Simulation summary

1. Cu2Mn(AsO4)2 (P-1): r²SCAN+U shear modulus 38.5 GPa, Young's modulus 102 GPa, Poisson ratio 0.33, density 4.87 g/cm³, hydrostatic bulk modulus 94.5 GPa, universal anisotropy index 2.4
2. MnAgZn3 (Cmcm): r2SCAN meta-GGA shear modulus 53.3 GPa, Young's modulus 136 GPa, Poisson ratio 0.27, density 8.02 g/cm³, hydrostatic bulk modulus 99.3 GPa, universal anisotropy index 0.23
3. MgCoF6 (P-31c): r²SCAN+U shear modulus 39.0 GPa, Young's modulus 93.1 GPa, Poisson ratio 0.19, density 3.75 g/cm³, hydrostatic bulk modulus 49.5 GPa, universal anisotropy index 0.54
4. Eu5Si3H (I422): r2SCAN meta-GGA shear modulus 29.7 GPa, Young's modulus 72.5 GPa, Poisson ratio 0.22, density 6.20 g/cm³, hydrostatic bulk modulus 42.8 GPa, universal anisotropy index 0.31
5. Ti4WBi2 (I4/mcm): r2SCAN meta-GGA shear modulus 46.8 GPa, Young's modulus 117 GPa, Poisson ratio 0.25, density 8.93 g/cm³, hydrostatic bulk modulus 76.9 GPa, universal anisotropy index 0.15
6. TiRh4Al5 (P4/mmm): r2SCAN meta-GGA shear modulus 103 GPa, Young's modulus 259 GPa, Poisson ratio 0.26, density 7.15 g/cm³, hydrostatic bulk modulus 178 GPa, universal anisotropy index 0.38
7. BaPdPtAu3 (P-6m2): r2SCAN meta-GGA shear modulus 40.8 GPa, Young's modulus 109 GPa, Poisson ratio 0.34, density 13.6 g/cm³, hydrostatic bulk modulus 111 GPa, universal anisotropy index 0.26
8. Ru2AgZn9 (P4/mmm): r2SCAN meta-GGA shear modulus 48.8 GPa, Young's modulus 130 GPa, Poisson ratio 0.34, density 8.96 g/cm³, hydrostatic bulk modulus 132 GPa, universal anisotropy index 2.0
9. ZrCo3B (Pm-3m): r2SCAN meta-GGA shear modulus 97.6 GPa, Young's modulus 250 GPa, Poisson ratio 0.28, density 8.03 g/cm³, hydrostatic bulk modulus 192 GPa, universal anisotropy index 0.84
10. Cu2InAlSe2S2 (C2): r2SCAN meta-GGA shear modulus 29.0 GPa, Young's modulus 76.7 GPa, Poisson ratio 0.32, density 4.78 g/cm³, hydrostatic bulk modulus 72.7 GPa, universal anisotropy index 0.82
11. LiAlSiTe4 (Pm): r²SCAN+rVV10 shear modulus 9 GPa, Young's modulus 23 GPa
12. Zr3CuO (Cmcm): r2SCAN meta-GGA shear modulus 70 GPa, Young's modulus 181 GPa
13. Ni2Ge (P6_3/mmc): r2SCAN meta-GGA shear modulus 51 GPa, Young's modulus 142 GPa
14. Mg6RhAg5 (Immm): r2SCAN meta-GGA shear modulus 30.4 GPa, Young's modulus 80.6 GPa, Poisson ratio 0.33, density 6.26 g/cm³, hydrostatic bulk modulus 76.9 GPa, universal anisotropy index 3.1
15. Y3Al2Ge2 (Immm): r2SCAN meta-GGA shear modulus 58.9 GPa, Young's modulus 142 GPa, Poisson ratio 0.20, density 4.90 g/cm³, hydrostatic bulk modulus 78.6 GPa, universal anisotropy index 0.32
16. La6P3TeSe2 (C2/m): r²SCAN+rVV10 shear modulus 41.4 GPa, Young's modulus 105 GPa, Poisson ratio 0.26, density 5.83 g/cm³, hydrostatic bulk modulus 73.6 GPa, universal anisotropy index 1.5
17. BiAs (R3m): r²SCAN+D4 shear modulus 25 GPa, Young's modulus 64 GPa
18. Ni2Si (Pmmn): r2SCAN meta-GGA shear modulus 82.0 GPa, Young's modulus 218 GPa, Poisson ratio 0.33, density 7.47 g/cm³, hydrostatic bulk modulus 203 GPa, universal anisotropy index 0.68; vs measured: Ni2Si (Pnma): Young's modulus = 160.88 GPa, density = 7.4 g/cm³ (300 K); Ni2Si (orthorhombic Pbnm, Pnma): bulk modulus = 147 GPa (x-ray diffraction)
19. Mg2PdGa2 (C2/m): r2SCAN meta-GGA shear modulus 21.9 GPa, Young's modulus 59.7 GPa, Poisson ratio 0.36, density 5.36 g/cm³, hydrostatic bulk modulus 71.7 GPa, universal anisotropy index 1.1
20. Ca7ScF16 (Fm-3m): r2SCAN meta-GGA shear modulus 43 GPa, Young's modulus 112 GPa
21. CdS2O3·2H2O (P2_1/c): r²SCAN+rVV10 shear modulus 13.7 GPa, Young's modulus 36.2 GPa, Poisson ratio 0.32, density 3.18 g/cm³, hydrostatic bulk modulus 33.6 GPa, universal anisotropy index 1.2
22. LiCu3 (I4/mmm): r2SCAN meta-GGA shear modulus 43 GPa, Young's modulus 114 GPa
23. half-Heusler YNiSb: r2SCAN meta-GGA shear modulus 61 GPa, Young's modulus 152 GPa
24. Ti4Au5C3 (P-3m1): r2SCAN meta-GGA shear modulus 72 GPa, Young's modulus 191 GPa
25. CuMoO4-III (P-1): r2SCAN meta-GGA shear modulus 53.6 GPa, Young's modulus 137 GPa, Poisson ratio 0.28, density 5.56 g/cm³, hydrostatic bulk modulus 75.5 GPa, universal anisotropy index 2.7; vs measured: bulk modulus = 68 GPa (γ, third-order Birch-Murnaghan fit, B' = 3.1, high-pressure powder XRD)
26. rock salt NiO: r2SCAN meta-GGA shear modulus 101 GPa, Young's modulus 262 GPa; vs measured: shear modulus = 90.77 GPa (single crystal, 298 K), Young's modulus = 231.9 GPa (single crystal, 298 K)
27. RbMn(CN)3 (P2_1/c): r2SCAN meta-GGA shear modulus 11.9 GPa, Young's modulus 31.1 GPa, Poisson ratio 0.31, density 2.71 g/cm³, hydrostatic bulk modulus 27.1 GPa, universal anisotropy index 2.1
28. KPb (I4_1/acd): r2SCAN meta-GGA shear modulus 8.1 GPa, Young's modulus 20.2 GPa, Poisson ratio 0.24, density 5.10 g/cm³, hydrostatic bulk modulus 12.9 GPa, universal anisotropy index 0.14
29. Cs2SbCl6 (I4_1/amd): r²SCAN+rVV10 shear modulus 7.8 GPa, Young's modulus 19.7 GPa, Poisson ratio 0.26, density 3.63 g/cm³, hydrostatic bulk modulus 13.8 GPa
30. LiAl2O4H (R-3m): r2SCAN meta-GGA shear modulus 77 GPa, Young's modulus 201 GPa
31. YHf8Ga3 (P4/mmm): r2SCAN meta-GGA shear modulus 54 GPa, Young's modulus 137 GPa
32. Sc5Ge2Te2 (Cmce): r²SCAN+rVV10 shear modulus 47 GPa, Young's modulus 116 GPa